Simulation summary

Task: estimate the PET-OMat, harmonic, on a structure that the potential relaxed and DFT didn't result for Cu2HfO4 (space group I41/a).
Answer: ratio of the lowest phonon gap's upper edge to its lower (1 if there is no gap) by a learned potential 1.27, zero-point energy by a learned potential 59.8 meV per atom and vibrational entropy at 298 K by a learned potential 145.6 J/(mol K)

Q: What does r2SCAN, harmonic, at constant volume give for LiZnF3 (space group R3c)?
A: The harmonic heat capacity at 298 K by r2SCAN is 105.5 J/(mol K).

Q: What does r2SCAN, harmonic give for monocalcium aluminate (CaAl2O4) (space group P21/m)?
A: The ratio of the lowest phonon gap's upper edge to its lower (1 if there is no gap) by r2SCAN is 1, the zero-point energy by r2SCAN is 82.7 meV per atom and the vibrational entropy at 298 K by r2SCAN is 89.6 J/(mol K).
As measured, CaAl2O4 (P21/c) has a standard entropy of 114.22 J/(mol K) (298 K).

Q: What does PBEsol+DMFT at 600 K with a fixed double counting, paramagnetic give for NbAs (space group I41md)?
A: The paramagnet's gap by DMFT is 0.0 eV, the mass enhancement by DMFT is 1.09, the electronic heat capacity coefficient γ by DMFT, per formula unit is 0.4 mJ/(mol K²), the largest instantaneous local moment along one axis by DMFT is 1.73 μB and the paramagnet's largest lasting local moment along one axis by DMFT is 0.02 μB.
Experimentally, it has a band gap of 0 eV (a metal, no gap) and a Sommerfeld coefficient of 0.09 mJ/(mol K²) (below 7 K, by thermal relaxation calorimetry, on three single crystals together).

Q: What does r2SCAN give for Ni2VGa (space group I4/mmm)?
A: The energy above hull is 10 meV/atom, the cohesive energy is 4.51 eV/atom, the states at Fermi level is 0.54 per eV per atom, the unenhanced Sommerfeld coefficient is 5.08 mJ/(mol K²) and the density is 8.29 g/cm³.

Q: What does r2SCAN give for Nb2Ru5GaB2 (space group P4/mbm)?
A: The energy above hull is 0.0 meV/atom, the cohesive energy is 6.51 eV/atom, the states at Fermi level is 0.43 per eV per atom, the unenhanced Sommerfeld coefficient is 10.1 mJ/(mol K²) and the density is 10.18 g/cm³.

Q: What does r2SCAN+rVV10 give for amorphous GeTeS (atomic ratio Ge:Te:S = 18:52:30) (remark: a learned potential made the glass; the alloy has partly unmixed)?
A: The vibrational entropy at 300 K is 5.05 k_B per atom and the zero-point energy is 28.3 meV/atom.

Q: What does r2SCAN+U give for SrCaVF6 (space group P-31c)?
A: The isochoric heat capacity (50 K) is 43.2 J/(mol K), the isochoric heat capacity (100 K) is 101.7 J/(mol K), the isochoric heat capacity (200 K) is 170.1 J/(mol K), the isochoric heat capacity (298 K) is 196.2 J/(mol K), the isochoric heat capacity (600 K) is 216.9 J/(mol K) and the isochoric heat capacity (1000 K) is 221.4 J/(mol K).

Task: estimate the r2SCAN result for HfNi2Zn (space group P63/mmc).
Answer: energy above hull 0.0 meV/atom, cohesive energy 4.72 eV/atom, states at Fermi level 0.56 per eV per atom, unenhanced Sommerfeld coefficient 5.28 mJ/(mol K²), density 10.7 g/cm³ and formation energy with spin-orbit coupling -0.439 eV/atom

Q: What does r2SCAN give for Cr5Mn (space group Cmmm)?
A: The energy above hull is 31 meV/atom, the cohesive energy is 3.41 eV/atom, the states at Fermi level is 0.53 per eV per atom, the unenhanced Sommerfeld coefficient is 7.56 mJ/(mol K²) and the density is 6.53 g/cm³.

Task: estimate the PBEsol+DMFT result for NbPt2 (space group Immm).
Answer: electronic heat capacity coefficient γ 4.053 mJ/(mol K²)

Task: estimate the r2SCAN result for Nb3MoMn8 (space group P1).
Answer: cohesive energy 4.23 eV/atom, states at Fermi level 0.77 per eV per atom, unenhanced Sommerfeld coefficient 21.8 mJ/(mol K²) and density 7.84 g/cm³

Task: estimate the r2SCAN result for CaP2S6 (space group C2/c).
Answer: vibrational entropy (50 K) 29.7 J/(mol K), vibrational entropy (100 K) 82.8 J/(mol K), vibrational entropy (200 K) 177.3 J/(mol K), vibrational entropy (298 K) 249.3 J/(mol K), vibrational entropy (600 K) 392.4 J/(mol K) and vibrational entropy (1000 K) 504.0 J/(mol K)

Task: estimate the r2SCAN result for CaAgF4 (space group I4/mcm).
Answer: vibrational entropy (50 K) 10.8 J/(mol K), vibrational entropy (100 K) 42.6 J/(mol K), vibrational entropy (200 K) 106.8 J/(mol K), vibrational entropy (298 K) 156.6 J/(mol K), vibrational entropy (600 K) 253.8 J/(mol K) and vibrational entropy (1000 K) 328.8 J/(mol K)

Task: estimate the r2SCAN result for Ni2PtGe (space group I4/mcm).
Answer: energy above hull 9 meV/atom, cohesive energy 5.00 eV/atom, states at Fermi level 0.36 per eV per atom, unenhanced Sommerfeld coefficient 3.36 mJ/(mol K²), density 12.73 g/cm³ and formation energy with spin-orbit coupling -0.272 eV/atom

Task: estimate the ab initio molecular dynamics (r2SCAN, at a learned potential's melting point) result for MgAu3Al5 (space group P4/nmm).
Answer: heat of fusion by ab initio dynamics 212.4 kJ/mol, change of volume on melting 1.0 %, volume of the crystal at the calculated melting point, by ab initio dynamics 19.36 Å³ per atom, density of the melt at the calculated melting point, by ab initio dynamics 7.08 g/cm³ and density of states at the Fermi level of the melt at the calculated melting point, by ab initio dynamics 0.35 per eV and atom

Q: What does r2SCAN, harmonic give for Sc2GeN (space group P63/mmc)?
A: The vibrational entropy at 298 K by r2SCAN is 96.0 J/(mol K), the highest phonon at Γ without the LO shift by r2SCAN is 473 cm⁻¹, the most imaginary phonon (negative, or 0 if there is none) by r2SCAN is 0 cm⁻¹, the lowest optical phonon at Γ (negative if imaginary) by r2SCAN is 91 cm⁻¹, the mean phonon frequency by r2SCAN is 277 cm⁻¹ and the zero-point energy by r2SCAN is 51.5 meV per atom.

Q: What does r2SCAN give for ilmenite-type CuVO3 (space group R-3)?
A: The vibrational entropy (50 K) is 6.0 J/(mol K), the vibrational entropy (100 K) is 23.5 J/(mol K), the vibrational entropy (200 K) is 63.5 J/(mol K), the vibrational entropy (298 K) is 98.0 J/(mol K), the vibrational entropy (600 K) is 173.0 J/(mol K) and the vibrational entropy (1000 K) is 234.0 J/(mol K).

Q: What does r2SCAN give for MgRh2Ga4 (space group P42/mnm)?
A: The energy above hull is 93 meV/atom, the cohesive energy is 3.90 eV/atom, the states at Fermi level is 0.33 per eV per atom, the unenhanced Sommerfeld coefficient is 5.46 mJ/(mol K²) and the density is 7.57 g/cm³.

Task: estimate the r2SCAN result for Hf5CoAs3 (space group Pnma).
Answer: energy above hull 0.0 meV/atom, cohesive energy 5.95 eV/atom, states at Fermi level 0.37 per eV per atom, unenhanced Sommerfeld coefficient 7.83 mJ/(mol K²), density 11.82 g/cm³ and formation energy with spin-orbit coupling -0.937 eV/atom

Q: What does r2SCAN+rVV10 give for C20H20F6PS12 (space group P1)?
A: The energy above hull is 146 meV/atom, the cohesive energy is 4.48 eV/atom, the states at Fermi level is 0.10 per eV per atom, the unenhanced Sommerfeld coefficient is 14.2 mJ/(mol K²) and the density is 1.86 g/cm³.

Q: What does PBEsol+DMFT give for the (110) surface of manganese mononitride (MnN) (space group I4/m) (t_film = 10.5 Å)?
A: The electronic heat capacity coefficient γ is 6.546 mJ/(mol K²).

Q: What does PBEsol+DMFT give for Ti3Mg2 (space group R-3m) (-2.4% biaxial strain in the (0001) plane)?
A: The electronic heat capacity coefficient γ is 35.090 mJ/(mol K²).

Task: estimate the r2SCAN result for chromium(III) selenide (Cr2Se3) (space group P-1).
Answer: energy above hull 8 meV/atom, cohesive energy 3.74 eV/atom, states at Fermi level 0.05 per eV per atom, unenhanced Sommerfeld coefficient 0.60 mJ/(mol K²) and density 5.56 g/cm³
When Cr2Se3 (M (monoclinic, I2/m), C2/m) is measured, the density is 5.8 g/cm³. When Cr2Se3 (phase not stated) is measured, the cohesive energy is 3.47 eV per atom (heats of formation).